Simulation summary

[GGA-PBEsol] Cd8 S6 Se1 Te1 (R3m, rhombohedral) (remark: without LO-TO splitting): top zone-centre optical mode = 291 cm⁻¹
[r²SCAN] Ag1 Cu1 Sr2 Zn1 (Cm, monoclinic): polycrystalline transverse sound velocity = 1.674 km/s, Debye characteristic temperature from elastic data = 188.1 K
[r²SCAN] B1 H1 Pd3 (R3c, rhombohedral): bulk modulus B = 158 GPa
[HSE06 + SOC] S1 Se1 Zn2 (P-4m2, tetragonal), conduction electrons: thermopower S with 1e+18 carriers/cm³ at 600 K = -359 μV K⁻¹, thermopower S with 1e+19 carriers/cm³ at 600 K = -175 μV K⁻¹, thermopower S with 1e+20 carriers/cm³ at 600 K = -54 μV K⁻¹
[r2SCAN + SOC] As2 B1 Cs3 (C2/c, monoclinic), p-type carriers: thermopower S with 1e+18 carriers/cm³ at 600 K = 756 μV K⁻¹, thermopower S with 1e+19 carriers/cm³ at 600 K = 557 μV K⁻¹, thermopower S with 1e+20 carriers/cm³ at 600 K = 359 μV K⁻¹, thermopower S with 1e+21 carriers/cm³ at 600 K = 163 μV K⁻¹
[r2SCANh] rock-salt VO (Fm-3m) (remark: in its own antiferromagnetic order): magnetic moment per atom = 0.0 μ_B/atom
[r²SCAN] Ag1 Pd2 Sc3 (P4/mmm, tetragonal): Pd-site Vzz = -1.05 ×10²¹ V/m², EFG asymmetry (Pd) = 0.00, Pd quadrupolar coupling constant CQ (absolute value) = 16.8 MHz, position of the highest-frequency peak in the palladium NQR spectrum = 5.05 MHz, Ag-site Vzz = 1.09 ×10²¹ V/m², EFG asymmetry (Ag) = 0.00
[vdW-DF-cx] Ba1 Na1 O9 P3 (P212121, orthorhombic): volume per atom = 14 Å3/atom [experimental value: volume = 14.02 Å³/atom (diffraction)]
[r²SCAN] Au1 Cd1 Rh1 Y1 (Pmmm, orthorhombic): density ρ = 10.77 g/cm^3, average nearest-neighbour interatomic distance = 2.873 Å, lattice parameter along the a axis = 3.646 Å, b-axis length = 4.440 Å, length of lattice vector c = 4.773 Å, average distance from the Cd site to its 12 nearest neighbors = 3.045 Å
[HSE] KBeAlH6 (P312): computed VBM–CBM gap = 3.7 eV
[r²SCAN] Pd1 Pt4 Zr1 (Cmcm, orthorhombic): computed VBM–CBM gap = 0.0 eV
[r²SCAN] Ba2 Pd2 Sr1 (Immm, orthorhombic): Drude plasma energy ħΩ_p = 2.54 eV, square root of the mean-square Fermi velocity = 4.13 ×10⁵ m/s, ρ0 × λ = 34.1 ×10⁻¹⁶ Ω m², smallest intraband plasma frequency = 2.16 eV, maximum Drude plasma frequency = 3.04 eV, ρλ product along the best axis = 24.3 ×10⁻¹⁶ Ω m²
[HSE] F2 O1 Pt1 (Pca21, orthorhombic), platinum self-interstitial (Pt_i): ε(3+/2+) − Ev = 0.17 eV, Ec − ε(3+/2+) = 2.24 eV
[r2SCAN+rVV10] C15H10BrFO2S (P-1): E(VB) − E(VB−1) = 0.01 eV
[HSE] tetragonal BaTiO3 (P4mm), La on Ti's site (remark: further charges may be stable; By its imaginary polar vibration the perfect crystal would distort at 0 K, and these numbers are for the undistorted form): ZPL of the conduction-band-to-defect transition (initial charge state 0) = 3.00 eV, reorganization energy for electron capture by the q = 0 defect = 1.24 eV, avg. phonon energy (e⁻ capture at q = 0) = 56 meV, lower bound on the electron–phonon coupling strength (Huang–Rhys S) for electron capture at defect charge 0 = 22.2, classical energy barrier to non-radiative electron capture by the defect in charge state 0 = 0.62 eV, peak emission energy Eem for electron capture at charge 0 (if radiative) = 1.76 eV
[GGA-PBEsol] Cu2 Mg1 S4 Sn1 (P-42m, tetragonal): E_f = -0.6 eV per atom
[HSE] C1 Ga1 Mo2 (C2/m, monoclinic): computed VBM–CBM gap = 0.0 eV [experimental value: C1 Ga1 Mo2 (MAX phase, P63/mmc): band gap = 0 eV (a metal, no gap)]
[r²SCAN] C3 Hf8 N2 (C2/m, monoclinic): nearest-neighbour Hf–N distance = 2.23 Å, nearest-neighbour Hf–C distance = 2.24 Å
[r2SCAN with HSE06 band edges] F1 Na1 O4 P1 Y1 (C2/m, monoclinic), zirconium replacing yttrium (Zr_Y): photoluminescence linewidth at room temperature for recombination of a valence-band hole with the defect in charge state 0 = 0.77 eV
[r2SCAN+rVV10] Ba1 H2 S2 (P-3m1, trigonal): energy of exfoliation = 12.1 meV/Å^2, per-atom exfoliation energy = 51 meV/atom, monolayer ionization energy = 5.52 eV, monolayer electron affinity χ = 1.17 eV
[r2SCAN with HSE06 band edges] monoclinic LaTaO4 (P21/c, monoclinic), tungsten replacing tantalum (W_Ta): unpaired-spin count for q = +1 = 0.00, unpaired-spin count for q = 0 = 1, unpaired-spin count for q = -1 = 2, unpaired-spin count for q = -2 = 3
[r²SCAN] HfAuB (Cmcm): volume per atom = 14 Å3/atom
[RPA+ on HSE06's orbitals] α-quartz GeO2, palladium hopping between interstitial positions, neutral charge state (remark: this method missed its lab check): Em along [0 0 1] = 0.37 eV
[r²SCAN] Ba6 Mg23 (Fm-3m, cubic): F_vib including zero-point energy at 50 K = 26 meV/atom, F_vib including zero-point energy at 100 K = 22 meV/atom, F_vib including zero-point energy at 200 K = 0.0 meV/atom, F_vib including zero-point energy at 298 K = -33 meV/atom, F_vib including zero-point energy at 600 K = -178 meV/atom, F_vib including zero-point energy at 1000 K = -430 meV/atom